First-principles data

compound  space group  case  method  result  lab value
CsBiGeS4  P2_1/c, no. 14  -  revTPSS  a-axis length 6.597 Å; lattice parameter b 6.893 Å; lattice constant c 19.411 Å; lattice angle β 112.05 degrees  -
YbZn11  I41/amd  -  r²SCAN  a-axis length 10.46 Å; lattice constant c 6.707 Å  -
HgP2  P6_3/mmc, no. 194  at a pressure of 2 GPa  rVV10  a-axis length 3.297 Å; lattice constant c 14.21 Å; calculated density 6.518 g cm⁻³; mean nearest-neighbour distance 2.614 Å; minimum distance from P to its nearest neighbors 2.272 Å; distance from phosphorus to the furthest atom in its first coordination sphere 2.272 Å  -
HgZnSn2Sb4  C2, no. 5  -  r²SCAN  a-axis length 9.093 Å; lattice parameter b 12.86 Å; lattice constant c 6.430 Å; calculated density 6.185 g cm⁻³; mean nearest-neighbour distance 2.723 Å  -
IrPd2Al4  Cmmm, no. 65  -  r²SCAN  a-axis length 5.994 Å; lattice parameter b 8.436 Å; lattice constant c 4.213 Å; calculated density 7.998 g cm⁻³; mean nearest-neighbour distance 2.584 Å  -
NaSb  P21/c  -  vdW-DF-cx  a-axis length 6.743 Å; lattice parameter b 6.368 Å; lattice constant c 12.409 Å; lattice angle β 117.04 degrees  a = 6.8, b = 6.34, c = 12.48 Å (experimental cell quoted from Crystal Structures 1, on the paper's own axes)
zinc blende boron phosphide  F-43m, no. 216  -  revPBE  a-axis length 4.569 Å  a = 4.538 Å (zinc blende, single crystal, 100 K, single-crystal XRD)
neodymium tetraboride (NdB4)  P4/mbm, no. 127  -  revPBE  a-axis length 7.271 Å; lattice constant c 4.141 Å  a = 7.217, c = 4.102 Å (tetragonal)